| Compound | Symmetry | Case | Method | Remark | Result | expt. |
|---|---|---|---|---|---|---|
| Ni2Pt3 | P-1 | - | r2SCAN | - | calculated band gap with spin-orbit coupling 0.00 eV | - |
| AcLiFr2Cl6 | Fm-3m | - | r2SCAN+rVV10 | - | mean Bader charge (Fr) 0.88 e; mean Bader charge (Li) 0.92 e; mean Bader charge (Ac) 2.22 e; mean Bader charge (Cl) -0.82 e | - |
| PdIrNi6 | P4/mmm | - | r2SCAN | - | reflectance (450 nm) 67 %; reflectance (550 nm) 71 %; reflectance (633 nm) 71 %; reflectance (650 nm) 70 % | - |
| cadmium diphosphide (CdP2) | I4122 | - | r2SCAN | signs depend on the cell's orientation | electrons' part of the Pockels coefficient (r41) 0.00 pm/V | - |
| Mn2BaF6 (10-10) surface | P-31m | terminated by half a layer of BaF2, with Mn beneath, from the bulk band edges | HSE06 | - | surface ionization energy 6.3 eV | - |
| K5Te3 | I4/m | - | r2SCAN+rVV10 shifted to the HSE06 gap | - | refractive index at 589 nm (across c) 2.09; refractive index at 589 nm (along c) 2.59 | - |
| Al4Ir2MoNb | P-4m2 | - | r2SCAN | - | formation energy -0.5 eV/atom | - |
| Ir3Mg | Cmmm | - | r2SCAN | - | states at Fermi level with spin-orbit coupling 0.82 per eV per atom; cohesive energy with spin-orbit coupling 5.44 eV/atom | - |
| NiZrGeSi | Pmn21 | - | PET-OMat-S (machine-learned potential) | - | lowest optical phonon at the zone centre (negative if imaginary) 54.50 cm⁻¹ | - |
| sodium tetratungstate (Na2W4O13) | C2/m | electrons in the conduction band | r2SCAN + SOC | - | Seebeck coefficient at 900 K (doping 1e+18 per cm³) -656 μV/K; Seebeck coefficient at 900 K (doping 1e+19 per cm³) -457 μV/K; Seebeck coefficient at 900 K (doping 1e+20 per cm³) -259 μV/K; Seebeck coefficient at 900 K (doping 1e+21 per cm³) -68 μV/K | - |
| Ni3Fe | P63/mmc | - | r2SCAN | - | elastic constant (C11) 358 GPa; elastic constant (C12) 156 GPa; elastic constant (C13) 121 GPa; elastic constant (C33) 395 GPa; elastic constant (C44) 80.2 GPa | - |
| Ag3SbSe2S2 | C2 | - | HSE06 + SOC | - | undoped conductivity over relaxation time (best conducting, 600 K) 0.00014 ×10¹⁸ per Ω m s; undoped conductivity over relaxation time (best conducting, 900 K) 0.0084 ×10¹⁸ per Ω m s; undoped conductivity over relaxation time (second, 600 K) 9e-05 ×10¹⁸ per Ω m s; undoped conductivity over relaxation time (second, 900 K) 0.0062 ×10¹⁸ per Ω m s; undoped conductivity over relaxation time (third, 600 K) 7.1e-05 ×10¹⁸ per Ω m s; undoped conductivity over relaxation time (third, 900 K) 0.0050 ×10¹⁸ per Ω m s | - |
| AlPt2Lu2 | Immm | - | PBEsol | - | lowest optical phonon at the zone centre (negative if imaginary) 87.81 cm⁻¹ | - |
| Sr3O6P | Cmc21 | - | r2SCAN | - | energy above hull 101 meV/atom; cohesive energy 5.45 eV/atom; density 4.03 g/cm³ | - |
| CaCr2P2 | I4/mmm | - | r2SCAN | - | mean Bader charge (Ca) 1.46 e; mean Bader charge (Cr) 0.75 e; mean Bader charge (P) -1.48 e | - |
| CdSc2O4 | Pnma | - | HSEsol | - | net magnetic moment 0.0 μB/atom | - |
| AgPd2B | R-3m | - | r2SCAN | - | volume 14 Å³/atom | - |
| Be3Al2Si6O18 | P6/mcc | - | rev-vdW-DF2 | - | calculated least direct gap 5.14 eV | band gap = 8.9 eV (single crystal, 300 K, estimate from VUV reflection and luminescence excitation spectra) |
| diindium sulfide (In2S) | P-3m1 | - | PBEsol | - | density of states within about 0.2 eV of the Fermi level 0.304 states/eV per atom; mean Fermi velocity 8.798 10⁵ m/s | - |
| TiTe2(0001)/Sb2Te(0001) | - | - | r2SCAN+rVV10 | - | work of separation 0.30 J/m²; shortest distance across 3.53 Å; contact potential 0.63 eV | - |
| Ta2MoSe3Te3 | P3m1 | - | rev-vdW-DF2 | - | calculated band gap 0.0 eV | - |
| calcium manganese diphosphate (CaMnP2O7) | P-1 | - | r2SCAN+U | - | elastic constant (C44) 39.4 GPa; elastic constant (C55) 53.5 GPa; elastic constant (C66) 44.4 GPa; elastic constant (C14) -1.6 GPa; elastic constant (C15) -20.0 GPa; elastic constant (C16) 1.2 GPa | - |
| Pd2AgAu3 | P4/mmm | - | r2SCAN | - | mean Bader basin volume (Pd) 15.2 Å³; mean Bader basin volume (Ag) 15.6 Å³; mean Bader basin volume (Au) 17.8 Å³ | - |
| V2ZrSrO8 | C2/m | hole transport | r2SCAN + SOC | - | Seebeck coefficient at 900 K (doping 1e+18 per cm³) 786 μV/K; Seebeck coefficient at 900 K (doping 1e+19 per cm³) 588 μV/K; Seebeck coefficient at 900 K (doping 1e+20 per cm³) 390 μV/K; Seebeck coefficient at 900 K (doping 1e+21 per cm³) 200 μV/K | - |
| Zn2GeTe4 | I-42m | ε_[100] = +0.75%, uniaxial | r2SCAN | - | volume 31 Å³/atom | - |
| Zn6Sr2Ge3 | P-62m | - | r2SCAN | - | states at the Fermi level 0.19 per eV per atom | - |
| WTiSi4 | P4/nmm | - | MACE-MPA-0 (machine-learned potential) | - | formation energy -0.4 eV/atom | - |
| Ba6Sr8Ni | R-3 | (11-20) surface, 11.3 Å film | BEEF-vdW | - | calculated band gap 0.0 eV | - |
| CuInSe2(110)/PbF2(110) | - | - | r2SCAN+rVV10 | - | work of separation 0.627 J/m²; shortest distance across 2.12 Å; interface dipole 1.10 eV | - |
| Sr2LaIn3 | Cmmm | - | r2SCAN | - | resistivity times mean free path along worst axis 32.1 ×10⁻¹⁶ Ω m² | - |
| TiHf2N2 | R-3m | - | HSE06 | - | density of states within about 0.2 eV of the Fermi level 0.270 states/eV per atom | - |
| TiHfB3 | Cmcm | - | r2SCAN | - | elastic constant (C44) 245 GPa; elastic constant (C55) 177 GPa; elastic constant (C66) 222 GPa | - |